Computed values

Q: What does rev-vdW-DF2 give for KPtScTe₄ in P3m1, trigonal?
A: The atomic volume is 29 A^3/atom.

Q: What does r²SCAN give for KBaNiGe in Cmcm, orthorhombic?
A: The atomic volume is 39 A^3/atom.

Task: estimate the r²SCAN result for NaLiO in P6₃/mmc, hexagonal.
Answer: atomic volume 10 A^3/atom

Q: What does r²SCAN give for Lu₂Zr₃O₉ in P1, triclinic?
A: The atomic volume is 12 A^3/atom.

Task: estimate the PBEsol result for InGaN₂ in P3m1, trigonal (biaxially strained by -2% in the (0001) plane).
Answer: atomic volume 13 A^3/atom

Task: estimate the HSEsol result for MgS2 in Pnnm.
Answer: atomic volume 19 A^3/atom

When (NH4)2HAsO4 (P21/c) is measured, the volume is 9.01 Å³/atom (293 K, diffraction).
Task: estimate the r2SCAN+rVV10 result for (NH4)2HAsO4 in P21/c.
Answer: atomic volume 9 A^3/atom

Experimentally, LuB2 (P6/mmm) has a volume of 11.26 Å³/atom (diffraction).
Task: estimate the PBEsol result for AlB2-type lutetium diboride.
Answer: atomic volume 11 A^3/atom

Q: What does LDA give for AgIn in P-3m1, trigonal?
A: The atomic volume is 20 A^3/atom.

Measurements on unstrained InP (F-43m) find a volume of 25.03 Å³/atom (diffraction).
Q: What does GFN1-xTB (tight binding) give for cubic indium(III) phosphide in F-43m, cubic (biaxially strained by +1.5% in the (001) plane)?
A: The atomic volume is 27 A^3/atom.

Q: What does revPBE+D3(BJ) give for LaAuO₂ in R-3m, rhombohedral (under 10 GPa pressure)?
A: The atomic volume is 18 A^3/atom.

Experiment gives CdS (F-43m) a volume of 24.81 Å³/atom (diffraction).
Q: What does PBEsol give for zinc-blende cadmium sulphide in F-43m, cubic?
A: The atomic volume is 25 A^3/atom.